First-principles data

According to r2SCAN with HSE06 band edges, a N-on-O substitution in Sr3CaHf4O12 (space group Pm, no. 6) (2c site (0.71, 0.29, 0.69)) (remark: further charges may be stable) has an ε(+3/+2) − Ev of 1.48 eV and an Ec − ε(+3/+2) of 4.42 eV.
According to HSE06+SOC, GaAs/In0.375Ga0.625P on GaAs(110) has a conduction band offset Ec(In0.375Ga0.625P) − Ec(GaAs) of 0.194 eV, a valence band offset Ev(GaAs) − Ev(In0.375Ga0.625P) of 0.436 eV, a calculated energy gap of GaAs of 1.304 eV and a calculated energy gap of In0.375Ga0.625P of 1.935 eV.
At the DFT (r2SCAN) level, La2MnIrN4 (space group I41/acd, no. 142) shows a ρ_calc of 8.38 g/cc, a signed distance to the hull of all other phases (positive above) of 58 meV atom⁻¹, a cohesive energy per atom of 5.63 eV/atom and a DOS at EF of 0.18 per eV per atom.
According to DFT (r2SCAN), BaSrCu2Se2F2 (space group P4mm, no. 99) (remark: signs depend on the cell's orientation) has a lattice-mediated part of the Pockels coefficient r13 of 1.16 pm/V, a lattice-mediated part of the Pockels coefficient r33 of -1.12 pm/V and a lattice-mediated part of the Pockels coefficient r51 of -0.52 pm/V.
At the hybrid DFT (HSE06) level, AgCuZnSnTe4 (space group Ama2, no. 40) shows a calculated band gap of 0.00 eV.
At the DFT (r2SCAN) level, ZnSnAsP (space group I212121, no. 24) shows an energy separation between the two highest valence bands of 0.00 eV.
At the r2SCAN+U level, Ca3W2Si3O12 (space group Ia-3d, no. 230) shows a calculated band gap of 2.91 eV.
At the r2SCAN+rVV10 shifted to the HSE06 gap level, BaLaAuTe2Se (space group Cmcm, no. 63) shows a calculated E_onset − Eg of 0.49 eV, an energy at which direct absorption first reaches 10 per micrometre of 2.53 eV, an α at 589 nm (direct transitions only) of 2.0 per μm and an ideal PCE at 0.5 μm absorber thickness (direct transitions only) of 17.1 %.
At the r2SCAN+rVV10 level, In4Bi3 (space group R-3) shows an ωp of 4.35 eV, a root-mean-square Fermi velocity of 7.09 ×10⁵ m/s, a bulk resistivity × electron mean free path of 19.7 ×10⁻¹⁶ Ω m², a ħω_p,min of 3.46 eV, a largest principal plasma frequency of 4.73 eV and a ρ0λ along the best axis of 17.2 ×10⁻¹⁶ Ω m².
At the r2SCAN+rVV10 level, Na2LiSrBr5 (space group Cmc21) shows a volume per atom of 29.2 Å3/atom.
At the PBEsol0 level, Ti6Tl2O (space group Fm-3m, no. 225) (remark: doubtful) shows a calculated band gap of 0.92 eV.
At the HSE06+SOC level, free carriers (electrons) in AgZnAsO4 (space group I-4, no. 82) shows a S at carrier concentration 1e+18 cm⁻³ and T = 900 K of -510 μV/K, a S at carrier concentration 1e+19 cm⁻³ and T = 900 K of -314 μV/K and a S at carrier concentration 1e+20 cm⁻³ and T = 900 K of -137 μV/K.
At the r2SCAN+rVV10 level, Be3P2 (space group R32, no. 155) shows a ρ_calc of 2.36 g/cc, a cohesive energy per atom of 3.95 eV/atom and a DOS at EF of 0.017 per eV per atom. Measurements on Be3P2 (cubic, anti-Mn2O3 type, Ia-3) find a density of 2.25 g/cm³ (298 K).
At the DFT (r2SCAN) level, Hf2Fe2Si2C (space group C2/m) shows an electric field gradient (EFG) Vzz at silicon nuclei of 3.25 ×10²¹ V/m², an electric field gradient asymmetry η at the silicon nucleus of 0.52, an electric field gradient (EFG) Vzz at carbon nuclei of -2.93 ×10²¹ V/m² and an electric field gradient asymmetry η at the carbon nucleus of 0.31.
At the PET-MAD-S 1.6+D3(BJ) (machine-learned potential) level, LiBa2CuSb2 (space group P-6m2, no. 187) shows a softest optical mode frequency at q = 0 (negative if unstable) of 71.46 cm^-1, an average lattice thermal conductivity at room temperature of 2.270 W/mK, a 300 K lattice thermal conductivity (LTC) transverse to the c axis of 2.260 W/mK, a lattice thermal conductivity in the c direction at room temperature of 2.289 W/mK and an average lattice thermal conductivity of the isotopically pure crystal at room temperature of 2.308 W/mK.
At the DFT (r2SCAN) level, Na3InV2O8 (space group C2/m, no. 12) shows a ΔHf of -2.37 eV/atom.
At the DFT-PBEsol level, Ti2InAl (space group P4/mmm) shows a bulk modulus B0 of 114 GPa.
At the r2SCAN+rVV10 level, ZnC2S2O6F6 (space group R-3) shows an average on-site IFC (Zn) of 142 N/m, an average on-site IFC (C) of 769 N/m, an average on-site IFC (S) of 1241 N/m, an average on-site IFC (O) of 389 N/m and an average on-site IFC (F) of 282 N/m.
At the r2SCAN+rVV10 level, Ba3Pa2PuAs6 (space group C2/m) shows a worst-axis resistivity scaling figure of merit ρ0 × λ of 58.0 ×10⁻¹⁶ Ω m² and a transport spin polarization Pt of 2 %.
At the r2SCAN+rVV10 level, a (100)-oriented LaNi9In2 surface (space group P4/mbm, no. 127) (slab thickness = 12.3 Å) shows a surface energy of 2.10 J/m².
According to HSE06+D3, cotunnite-type CaH2 (space group Pnma) has a lattice parameter a of 5.772 Å, a unit-cell parameter b of 3.506 Å and a cell length c of 6.638 Å. In experiments on it, a = 5.97, b = 3.602, c = 6.834 Å (150 K, diffraction, on the paper's own axes).
At the HSE06, as a correction to r2SCAN level, the (01-12) surface of K3Ir2H9 (space group R-3c) shows a surface ionization energy I from DFT-HSE06 of 4.78 eV and a surface HSE06 electron affinity of 1.09 eV.
According to DFT (r2SCAN), Ba4SrIr (space group C2/c, no. 15) has a net spin moment of 0.10 Bohr magnetons per atom.
According to r2SCAN+D4, Cd2Zn2S3Te (space group R3m) (-3% biaxial strain in the (0001) plane) has a total energy per atom referenced to zero strain of 14.82 meV atom⁻¹ and an average in-plane normal stress (+ tensile, − compressive) of -3.362 GPa.